Simulation summary

Pb7Sn3 (space group C2/m) | PBEsol | formation energy per atom: -0.01 eV/atom
orthorhombic CdRbCl₃ (space group No. 62) | r²SCAN+rVV10 | atomic volume: 26.6 Å³ per atom [expt.: volume 26.90 Å³/atom (diffraction)]
monoclinic Ac₂TbRb₃Se₆ (space group No. 12) | r²SCAN+rVV10 (remark: 4f levels left out) | E_above_hull: 13 meV/atom | density: 5.46 g/cm^3 | formation energy with SOC: -2.050 eV/atom
SrHfO3 (space group Pnma), Bi substituting for Hf, 1 in 8 | HSE06 (remark: doubtful) | total spin magnetic moment of the cell: 0.500 μ_B | maximum spin magnetic moment on a single atom: 0.093 μ_B
orthorhombic SmCsSiS₄ (space group No. 19) | r2SCAN | index of refraction for a-polarized light: 2.165 | refractive index for light polarized along the b axis: 2.123 | nc: 1.954
rhombohedral MnMo₃Zr₂ (space group No. 166) | r2SCAN | Zr 4d orbital occupancy per atom: 3.0 | Zr 4d-band center vs. EF (occupied states): -1.81 eV | Mo 4d orbital occupancy per atom: 5.3 | Mo 4d-band center vs. EF (occupied states): -2.29 eV | Mn 3d orbital occupancy per atom: 5.6 | Mn 3d-band center vs. EF (occupied states): -2.68 eV
body-centered tetragonal Pa (110), top layer Pa, then Pa | r2SCAN | electron work function: 3.54 eV
Pb2Sc2O5 (space group P4/mmm) | HSE06 | computed minimum vertical band gap: 1.751 eV | hole conductivity effective mass (directional harmonic mean): 0.698 m₀
tetragonal GaCrTi₂ (space group No. 123) | r²SCAN with spin–orbit coupling | Ti orbital moment for magnetization along the c axis: -0.004 μ_B | Cr orbital moment for magnetization along the c axis: -0.006 μ_B | mL(Ti) with spins along the a direction: -0.005 μ_B
hexagonal SnCN₂ (space group No. 194) | r2SCAN | DOS at EF with SOC: 0.03 per eV per atom
InGaAs₂(001) [P4̄m2] [zincblende (100)] covered by LiRhO₂(101̄4) [R3̄m] | r²SCAN+rVV10 | work per unit area to separate the interface into two free surfaces: 1.37 J m-2 | d_min (film–substrate): 1.92 Å | interface dipole potential: -0.761 eV
orthorhombic Al₄Fe₄Sr₄Li₈As₁₁P (space group No. 35), double counting: fixed, bands: r2scan, kelvin: 600 | r²SCAN+DMFT at 600 K with a fixed double counting, paramagnetic | band gap of the paramagnetic state from DMFT: 0.0 eV | largest dynamically screened local magnetic moment along a single axis in the paramagnetic phase (DMFT): 0.90 μ_B | largest equal-time local moment ⟨m_z²⟩^(1/2) from dynamical mean-field theory (DMFT): 2.05 μ_B